{"formula": "ordered Ga₀.₅Al₀.₅N", "sg": "R3̄m, rhombohedral", "case": "uniaxial strain ε = +1.6% along [0001]", "xc": "PBE", "calculated Eg^dir [eV]": 2.499}
{"formula": "TiSnS₄", "sg": "I4̄, tetragonal", "xc": "PET-OMAD-S (machine-learned potential)", "remark": "without LO-TO splitting", "top zone-centre optical mode [cm^-1]": 418}
{"formula": "Cs₂LiF₃", "sg": "Cmcm, orthorhombic", "xc": "r2SCAN", "remark": "without LO-TO splitting", "top zone-centre optical mode [cm^-1]": 566}
{"formula": "wurtzite mercury(II) selenide", "case": "(112̄0) slab, t_film = 4.3 Å", "xc": "PBEsol", "calculated Eg^dir [eV]": 1.411, "observed": "bulk HgSe (F-43m): band gap 0.0 eV (zero-gap material)"}
{"formula": "Y₆RuI₁₀", "sg": "P1̄, triclinic", "xc": "r²SCAN+rVV10", "density ρ [g/cm3]": 5.05, "decomposition energy ΔEd (compound minus competing phases) [meV atom⁻¹]": -2, "cohesive energy [eV per atom]": 4.18}
{"formula": "B2 iron rhodium", "sg": "Pm3̄m, cubic", "xc": "r²SCAN+rVV10", "average volume per atom [Å^3/atom]": 13.3, "observed": "volume 13.41 Å³/atom (diffraction)"}
{"formula": "Ta₄Ni₂N", "sg": "Fd3̄m, cubic", "xc": "r2SCAN", "average volume per atom [Å^3/atom]": 13.7}
{"formula": "SrGaGeH", "sg": "P3m1, trigonal", "xc": "PBEsol", "θD^el [K]": 356.0}
{"formula": "ordered GeS₀.₈Se₁.₂", "sg": "P3̄m1, trigonal", "xc": "LDA", "average volume per atom [Å^3/atom]": 20.3}
{"formula": "Ca₄S₃O", "sg": "Pm3̄m, cubic", "xc": "r²SCAN+D3(BJ)", "remark": "doubtful: it includes the strain energy of another functional's geometry", "alloy formation enthalpy from the Fm3̄m parent compounds CaS and CaO [meV atom⁻¹]": 194.8}
{"formula": "Sc₂GaN₃", "sg": "I4/mmm, tetragonal", "case": "-4.5% strain along the [001] axis, no transverse cell relaxation", "xc": "mBJ", "electron band mass [m₀]": 0.40}
{"formula": "Ta2Ni3P3", "sg": "Amm2", "xc": "PBEsol, from the Fermi surface", "mean plasma energy ħω_p [eV]": 2.21}
{"formula": "AlN", "sg": "F-43m", "xc": "GW (G0W0@PBEsol)", "calculated Eg^dir [eV]": 5.755, "observed": "AlN (F-43m): smallest direct gap 5.93 eV (film, spectroscopic ellipsometry)"}
{"formula": "BaCaMgTeO₆", "sg": "F4̄3m, cubic", "xc": "PBE", "calculated electronic band gap [eV]": 2.24}
{"formula": "SrV₄O₉", "sg": "P4/n, tetragonal", "xc": "r²SCAN+U", "average volume per atom [Å^3/atom]": 13.3, "observed": "volume 13.19 Å³/atom (diffraction)"}
{"formula": "vanadium disilicide", "sg": "Fddd, orthorhombic", "xc": "r2SCAN", "density ρ [g/cm3]": 4.74, "decomposition energy ΔEd (compound minus competing phases) [meV atom⁻¹]": 25, "cohesive energy [eV per atom]": 5.11, "density of states at the Fermi energy [per eV per atom]": 0.43, "observed": "VSi2 (CrSi2 type, P6222): density 4.71 g/cm³ (X-ray)"}
{"formula": "H₂CoO₂", "sg": "P3̄m1, trigonal", "case": "-1% equibiaxial strain in (0001)", "xc": "r²SCAN+rVV10", "magnetic moment [Bohr magnetons per atom]": 0.60}
{"formula": "AlCu2InO4", "sg": "C2/m", "xc": "PBEsol", "average volume per atom [Å^3/atom]": 11.8}
{"formula": "AgPbSeF", "sg": "P4/nmm, tetragonal", "xc": "HSE06", "calculated min. direct gap [eV]": 2.43}
{"formula": "NaCl-type calcium monoselenide", "case": "at 3 gigapascals", "xc": "PBEsol on HSE06 bands+SOC", "electron mobility averaged over all directions at 300 K [cm² V⁻¹ s⁻¹]": 95.36, "μp at 300 K (isotropic average) [cm² V⁻¹ s⁻¹]": 59.55}
{"formula": "Ba₂SrSiO", "sg": "Pnma, orthorhombic", "case": "temperature: 300", "xc": "Boltzmann equation in PET-MAD, on a structure that the potential relaxed and DFT didn't", "isotropic average of the lattice thermal conductivity κl at 300 K from MLP-based BTE calculations [W/(m·K)]": 1.61, "largest eigenvalue of the κl tensor at 300 K (MLIP + BTE) [W/(m·K)]": 1.77, "κL along the lowest-κ direction at 300 K (MLIP, BTE) [W/(m·K)]": 1.42, "κL anisotropy (max/min) at 300 K from the phonon BTE with an ML potential": 1.25, "mean phonon thermal conductivity κph at 300 K for isotopically pure material (Boltzmann transport, machine-learned force field) [W/(m·K)]": 1.61, "average fractional linewidth Γ/ω at T = 300 K from the phonon BTE with an ML potential [%]": 5.0}
{"formula": "NaBaW₂O₆", "sg": "P4/mmm, tetragonal", "xc": "r2SCAN", "modulus of elasticity in shear [GPa]": 100, "Young's modulus [GPa]": 260}
{"formula": "rock salt lithium fluoride", "xc": "GW (G0W0@PBE)", "calculated Eg^dir [eV]": 13.55, "observed": "band gap 13.6 eV (direct)"}
{"formula": "SrCdSnS₄", "sg": "I4̄, tetragonal", "case": "(100) slab", "xc": "r²SCAN+rVV10", "depth of the valence band maximum below the vacuum level in semilocal DFT [eV]": 6.53, "surface semilocal EA [eV]": 4.50}
{"formula": "antifluorite Li2Se", "sg": "Fm-3m", "xc": "MS2", "average volume per atom [Å^3/atom]": 17.7, "observed": "volume 18.05 Å³/atom (diffraction)"}
{"formula": "LiSmS₂", "sg": "R3̄m, rhombohedral", "xc": "r²SCAN+rVV10", "density ρ [g/cm3]": 4.34, "decomposition energy ΔEd (compound minus competing phases) [meV atom⁻¹]": -2}
{"formula": "LiMnN", "sg": "Fddd", "xc": "r2SCAN", "max. atomic moment [μB]": 3.46, "net magnetization [T]": 0.00, "energy gain of the FM state over the most stable alternative spin configuration [meV per magnetic atom]": -853.6}
{"formula": "Ga₂ScSbSe₂Te₄", "case": "sheet", "xc": "PBEsol", "calculated electronic band gap [eV]": 0.00}
{"formula": "KLiTe", "sg": "P4/nmm, tetragonal", "case": "+1.5% equibiaxial strain in (001)", "xc": "rev-vdW-DF2", "remark": "doubtful", "direction-averaged hole mass mh (harmonic mean) [m₀]": 0.529}
{"formula": "Ge3TeI2Br2", "sg": "C2", "xc": "HSE06", "calculated min. direct gap [eV]": 1.92}
{"formula": "Na₈PdBi₇Sb₂", "sg": "P4/mmm, tetragonal", "xc": "r²SCAN+rVV10", "intermediate-to-maximum principal plasma frequency ratio": 1}
{"formula": "demicheleite-(Cl) (BiSCl)", "sg": "Pnma", "xc": "r²SCAN+rVV10", "magnetic moment [Bohr magnetons per atom]": 0.00}